Calculated properties

r2SCAN with HSE06 band edges predicts that K on Ba's site in BaSrMgSi2O7 in P21 (remark: further charges may be stable) has a number of unpaired electrons in the 0 charge state of 1 and a number of unpaired electrons in the -1 charge state of 0.00.
r2SCAN gives CaPd4As2 in P42/mnm a lightness in the CIE L*a*b* color space of 79, a CIELAB a* of 2, a b* value of 8 and a chroma C* of 8.
HSE06 gives Mg2 Pd1 Sc2 in I4/mmm a formation energy per atom of -0.45 eV per atom.
HSE06 gives Ce3 N6 Ti2 in I4/mmm a theoretical electronic band gap of 1.28 eV.
r2SCAN gives As3 Fe2 S1 in Pm a Drude plasma energy ħΩ_p of 2.05 eV, an rms electron group velocity at E_F of 3.67 ×10⁵ m/s, a ρ_0 × λ of 45.4 ×10⁻¹⁶ Ω m², a lowest plasma frequency ω_p of 1.10 eV, a plasma frequency along the direction where it is highest of 3.07 eV and a ρλ along the most favorable axis of 20.4 ×10⁻¹⁶ Ω m².
rVV10 predicts that F8 Sn2 Zr1 in C2/m ((001)-plane biaxial strain: -2.4%) has a lowest zone-center optical phonon frequency (negative if imaginary) of 42.92 cm-1.
r2SCAN predicts that Pd4Cu5Au2 in C2/m has a 4d-projected electron count per Pd site in the occupied bands of 9.5, a centre of gravity of the occupied Pd 4d states with respect to the Fermi energy of -2.60 eV, a 3d-projected electron count per Cu site in the occupied bands of 9.8, a centre of gravity of the occupied Cu 3d states with respect to the Fermi energy of -2.33 eV, a 5d-projected electron count per Au site in the occupied bands of 9.7 and a centre of gravity of the occupied Au 5d states with respect to the Fermi energy of -4.73 eV.
As measured, LuB2 (P6/mmm) has a volume of 11.26 Å³/atom (diffraction). r2SCAN+rVV10 gives AlB2-type LuB2 in P6/mmm a volume of 11.0 A^3/atom.
r2SCAN predicts that O4 Rb2 W1 in C2/m (temperature: 900, carriers: electrons, doping: 19) has a longitudinal (P-wave) modulus fed into AMSET of 43 GPa.
r2SCAN predicts that the (210) surface of Er1 Ge1 Mn1 in Pnma has an adsorption energy of intact NH3 (r²SCAN) of -1.21 eV.
r2SCAN predicts that Ca4Al3Si in Pmm2 has a real part of the dielectric constant at a wavelength of 633 nm of -4.2 and an imaginary part of the dielectric function at 633 nm of 18.
When La2 O12 W3 (C2/c) is measured, the density is 6.57 g/cm³. r2SCAN gives La2 O12 W3 in C2/c a density of 6.56 g/cm³, a decomposition energy (negative if stable) of -1 meV atom⁻¹ and a cohesive energy E_c of 6.74 eV per atom.
r2SCAN+rVV10 predicts that Mn1 Rb1 S3 U1 in Cmcm has a centre of gravity of the occupied U 5f states with respect to the Fermi energy of -0.88 eV, a 3p-projected electron count per S site in the occupied bands of 4.7 and a centre of gravity of the occupied S 3p states with respect to the Fermi energy of -3.95 eV.
r2SCAN predicts that As1 B2 Mg2 Ni5 in P4/mbm has a volume of 11.0 A^3/atom.
r2SCAN predicts that Ag1 Au1 Y2 in P4/mmm has a reflectance at 450 nm of 26 %, a reflectance at 550 nm of 39 %, a reflectance at 633 nm of 54 % and a reflectance at 650 nm of 57 %.
r2SCAN with HSE06 band edges predicts that a Zr vacancy in orthorhombic perovskite CaZrS3 (growth conditions giving the lowest defect formation energy) has a formation energy (charge -2, Fermi level at VBM) of 5.70 eV and a formation energy (charge -4, Fermi level at VBM) of 7.26 eV.
r2SCAN+rVV10 gives the 119Sn Mössbauer spectrum of Na2BaSnTe4 in I-42m a chemical isomer shift of tin relative to SnO2 or CaSnO3 of 1.80 mm/s, a quadrupole splitting ΔE_Q of Sn of -0.13 mm/s, a principal EFG component V_zz at the Sn site of 1.54 ×10²¹ V/m² and a Sn quadrupolar asymmetry parameter η_Q of 0.00.
HSE06 + spin-orbit coupling gives Ga1 La5 Te8 in I-4 an intrinsic charge-carrier density (n_i, 900 K) of 2.6e+16 per cm³.
r2SCAN+U gives Ba2CaMnFe2F14 in C2/c a formation energy per atom of -3.44 eV per atom.
r2SCAN predicts that MgTiZn6 in P4/mmm has a shear modulus of 30.0 GPa, an E-modulus of 80.9 GPa, a Poisson's coefficient ν of 0.35, a density of 6.37 g/cm³, an inverse volume compressibility of 88.1 GPa and an A^U of 5.0.
MACE-MPA-0 (machine-learned potential) predicts that Cl4 Cs2 Yb1 in I4/mmm has a volume of 36.8 A^3/atom.
r2SCAN predicts that Hf2AgIn in P4/mmm has a lightness in the CIE L*a*b* color space of 74, a CIELAB a* of 5, a b* value of 4 and a chroma C* of 6.
PBEsol predicts that the (010) surface of Ca1 Pt1 Si1 in P2_1/c (slab thickness = 11.5 Å) has a density of states within about 0.2 eV of the Fermi energy of 0.392 states/eV per atom.
r2SCAN+rVV10 with HSE06 band edges gives a Se vacancy in As2 S2 Se1 in P2_1/c (growth conditions giving the lowest defect formation energy) (remark: further charges may be stable) a formation energy (charge +2, Fermi level at VBM) of 0.10 eV, a formation energy (charge +1, Fermi level at VBM) of 0.84 eV, a formation energy (charge 0, Fermi level at VBM) of 1.51 eV, a formation energy (charge -1, Fermi level at VBM) of 2.84 eV and a formation energy (charge -2, Fermi level at VBM) of 5.08 eV.
r2SCAN gives Sr5 Zn3 in P4/mmm a reflectance at 450 nm of 53 %, a reflectance at 550 nm of 61 %, a reflectance at 633 nm of 69 % and a reflectance at 650 nm of 69 %.
r2SCAN gives Nb1 O3 Sr1 in I4/mcm a minimum niobium–oxygen bond distance d_min of 2.02 Å and a minimum strontium–oxygen bond distance d_min of 2.69 Å.
HSE06 gives Ga1 Ti2 Zn1 in I4/mmm a C13 of 102.9 GPa, a C33 of 160.1 GPa, a C44 of 110.1 GPa, a Poisson's ratio (Voigt–Reuss–Hill average) of 0.314, a v_L (polycrystal) of 5.564 km s⁻¹ and an isotropic aggregate V_S of 2.895 km s⁻¹.
r2SCAN gives As1 Sc4 Se2 in Cmcm a width of the photon-energy range with indefinite permittivity of 0.00 eV, a C*_ab of 11, a perceptual lightness L* of 70.3, a CIELAB red–green component of -3, a b* of 11 and a minimum principal-axis plasma energy ħω_p,min of 1.98 eV.
r2SCAN predicts that Cu3 Ni1 Pd1 Sc1 in R3m has a volume of 13.2 A^3/atom.
r2SCAN + spin-orbit coupling gives SrS3 in P-421m a valence-band spin splitting of 0.00 meV and a conduction-band spin splitting of 0.00 meV.
In the lab, Br3 Rh1 (C2/m) shows a formation enthalpy of -0.5423 eV/atom (298 K). r2SCAN+U+rVV10 gives Br3 Rh1 in Pnma a formation energy per atom of -0.51 eV per atom.
TM gives AgSO4 in P-1 a density of states within about 0.4 eV of the Fermi energy of 0.320 states/eV per atom.